Computed values

Crystal; Space group; Case; experimental value; Theory; Remark; Result
MgGeI4; P2/m; -; -; r²SCAN+rVV10; -; conduction-band effective mass 0.49 mₑ
YRu2As2; I4/mmm; wavelength: 633, thickness: 10; -; GGA-PBEsol; -; "CIELAB b* 0.00; chroma C* 1; solar absorptivity of a planar surface 48 %; visible light transmittance of a film 10 nm thick 27 %; photon-energy span of the hyperbolic band 0.00 eV; reflectance difference between polarizations at 633 nm 8 points"
GaLiGeO4; P4_122; (110) face; -; r²SCAN+rVV10; -; "E_vac − E_VBM (semilocal DFT) 6.89 eV; CBM depth below vacuum (semi-local functional) 3.24 eV"
GaBNP; Pmm2; -; -; rev-vdW-DF2; -; atomic volume 16.5 Å³/atom
Ga8CoV; Pm-3m; -; -; r²SCAN; metallic, and in good metals electrons carry most of the heat; "Debye sound velocity 3.55 km s⁻¹; maximum speed of sound in any direction 5.50 km s⁻¹; slowest speed of sound in any crystal direction 3.04 km s⁻¹; polycrystalline acoustic impedance 34.4 MRayl; Cahill minimum thermal conductivity κ_min at 300 K 0.88 W m⁻¹ K⁻¹"
KCN; P4mm; -; -; r²SCAN; -; net magnetization 0.00 μB/atom
macedonite (TiPbO3); -; -; -; r²SCAN; -; net magnetization 0.00 μB/atom
Ni5Li2Si3; R-3m; -; -; r²SCAN; -; net magnetization 0.00 μB/atom
scheelite-type LuAsO4; -; -; -; r²SCAN+rVV10; -; calculated E_gap 4.61 eV
Li2ScZrN3; R3m; -; -; r²SCAN; -; "electronic dielectric constant 7.41; lowest optical phonon frequency ω_opt(Γ) 127 cm^-1; highest zone-centre vibrational frequency including the LO shift 693 cm^-1; wavenumber of the lowest infrared-active vibration 127 cm^-1; birefringence in the static limit 2.73"
TiHfC; R3m; (11-20) face, 4.7 Å film; -; vdW-DF-C09; -; mean density of states in a window of roughly ±0.2 eV centred on E_F 1.022 states/eV per atom
ZnK4Sb2; R-3m; -; -; GGA-PBE; -; "density 2.52 g/cm³; decomposition energy ΔE_d (compound minus competing phases) -32 meV/atom; crystal binding energy relative to isolated atoms 1.87 eV per atom"
Na3CsI4; Pm-3m; -; -; PET-OMAD-S (machine-learned potential); -; atomic volume 41.2 Å³/atom
SnFeCu2S4; Fmm2; Al_Sn defect, 1 in 4; -; GGA-PBE; doubtful; "cell spin magnetic moment 0.243 Bohr magnetons; max. atomic spin moment m_s 3.280 Bohr magnetons"
PtIn6Ge2O9; Fm-3m; neutral V_O defect (14-fold site), 36-atom cell; -; optB88-vdW; -; calculated gap between the highest occupied and lowest unoccupied levels 0.000 eV
rock-salt TiC; Fm-3m; -; volume = 10.13 Å³/atom (diffraction); r²SCAN; -; atomic volume 10.1 Å³/atom